r2SCAN+rVV10 run on Mg2Ga2Te5 in P-3m1 (remark: without LO-TO splitting) finished: highest phonon wavenumber at q = 0 (without LO–TO splitting) = 272 cm^-1
r²SCAN run on WFe2Ir in I-4m2 finished: calculated E_gap = 0.0 eV
r2SCAN+rVV10 run on sodium tetraiodoaluminate (NaAlI4) in Pnma finished: energy separation between the two highest valence bands = 0.00 eV
r²SCAN run on CaRhTeO6 in P312 finished: first-neighbor distance r(Te–O) = 1.94 Å, first-neighbor distance r(Rh–O) = 1.99 Å, first-neighbor distance r(Ca–O) = 2.38 Å
r2SCAN+rVV10 run on C14H14Cu2I2N4 in P-1 finished: 44 component of the elastic stiffness tensor in Voigt notation = 7.1 GPa, 55 component of the elastic stiffness tensor in Voigt notation = 10.2 GPa, 66 component of the elastic stiffness tensor in Voigt notation = 8.0 GPa, 14 component of the elastic stiffness tensor in Voigt notation = -0.2 GPa, 15 component of the elastic stiffness tensor in Voigt notation = 1.9 GPa, 16 component of the elastic stiffness tensor in Voigt notation = 2.9 GPa
GGA-PBEsol run on tetrataenite (NiFe), tantalum-for-iron substitution (Ta_Fe), sublattice concentration 1/16 finished: density of electronic states g(E) within roughly 0.4 eV on either side of the Fermi level = 0.800 states/eV per atom, spin polarization near EF = -26.33 %, total spin magnetic moment of the cell = 45.78 μ_B, largest local magnetic moment (spin contribution) = 2.608 μ_B
r²SCAN run on Zr2TiPdN in P4/mmm finished: reflectance trough wavelength = 530 nm, reflectance R(λ_dip) = 47 %
r2SCAN+rVV10 run on C12H12Cl2CoN2 in P-1 finished: ⟨q_Bader⟩(N) = -1.36 e, ⟨q_Bader⟩(H) = 0.07 e, ⟨q_Bader⟩(Co) = 1.21 e, ⟨q_Bader⟩(C) = 0.17 e, ⟨q_Bader⟩(Cl) = -0.69 e
DD-r2SCANH run on NaInSTe in Cc, fixed NaGaSTe cell finished: calculated direct gap Eg,dir = 3.266 eV
HSE run on Mn2GaO4 in P4122 finished: calculated E_gap = 2.8 eV
r2SCAN with HSE06 band edges run on B-Nb2O5 in C2/c, In on Nb's site (remark: further charges may be stable) finished: emission bandwidth at 300 K for electron capture by a center of charge -1 = 0.71 eV
r2SCAN+U run on PbAcCu2F8 in I-4 finished: partial DOS of Pb 6s states at EF per eV and Pb atom = 0.022, partial DOS of Pb 6p states at EF per eV and Pb atom = 0.030, partial DOS of Cu 3d states at EF per eV and Cu atom = 4.33, partial DOS of Ac 6d states at EF per eV and Ac atom = 0.036, partial DOS of Ac 5f states at EF per eV and Ac atom = 0.021, partial DOS of F 2p states at EF per eV and F atom = 0.16
HSE run on a-AlHfO (atomic ratio Al:Hf:O = 25:12.5:62.5), calcium-for-aluminum substitution (Ca_Al), arithmetic mean over sites (remark: this method failed its lab check; a learned potential made the glass) finished: acceptor level (0/-1) above Ev = 1.07 eV, acceptor level (0/-1) below Ec = 4.66 eV
r²SCAN run on langasite-type Ba3Zn3(TeO6)(PO4)2 finished: average on-site IFC (Ba) = 103 N/m, average on-site IFC (Zn) = 183 N/m, average on-site IFC (P) = 998 N/m, average on-site IFC (Te) = 740 N/m, average on-site IFC (O) = 278 N/m
r2SCAN+U+rVV10 run on Mg3MnCl8 in R-3m finished: Curie–Weiss θ = -6.6 K
r2SCAN+rVV10 run on SrYAuTe3 in P21/m finished: heat of formation = -1.4 eV per atom
r²SCAN run on double perovskite Ba2MgMoO6, calcium-for-magnesium substitution (Ca_Mg), sublattice concentration 1/4 finished: cell parameter a = 8.180 Å, ⟨d⟩ from the doped site to its 6 NNs = 2.209 Å, relative change in volume per atom = 3.186 %
r²SCAN run on CoSnAs in Pmn21 finished: V/N = 18 Å³/atom
HSE run on Cu7Al in Fm-3m, lead-for-aluminum substitution (Pb_Al), sublattice concentration 1/4 finished: density of electronic states g(E) within roughly 0.4 eV on either side of the Fermi level = 0.214 states/eV per atom
r2SCAN+D3(BJ) run on PdNb2S6 in C2/m, phosphorus-for-sulfur substitution (P_S) (site 1 of 3), sublattice concentration 1/18 finished: density of electronic states g(E) within roughly 0.4 eV on either side of the Fermi level = 0.162 states/eV per atom
r2SCAN with HSE06 band edges run on orthorhombic calcium fluoride, chlorine-for-fluorine substitution (Cl_F), Wyckoff 4c, x = 0.48, y = 0.25, z = 0.84, in the chemical potential limit that most favors the defect (remark: further charges may be stable) finished: defect formation energy of the +3 charge state for EF at the valence band edge = -2.13 eV, defect formation energy of the +2 charge state for EF at the valence band edge = -1.95 eV, defect formation energy of the 0 charge state for EF at the valence band edge = 1.14 eV, defect formation energy of the -1 charge state for EF at the valence band edge = 11.50 eV
PET-OMat-S (machine-learned potential) run on rhombohedral Bi in R-3m, +0.8% biaxial strain in the (11-20) plane finished: V/N = 37 Å³/atom; vs measured: unstrained Bi (R-3m): volume = 35.07 Å³/atom (78 K, diffraction)
r²SCAN run on La2MgRhO6 in P-1 finished: mean Bader atomic volume of lanthanum = 17.6 Å3, mean Bader atomic volume of magnesium = 4.3 Å3, mean Bader atomic volume of rhodium = 10.3 Å3, mean Bader atomic volume of oxygen = 12.0 Å3
r²SCAN run on Ti3CS3 in P21/m finished: C-site Vzz = -0.21 ×10²¹ V/m², ηQ(C) = 0.79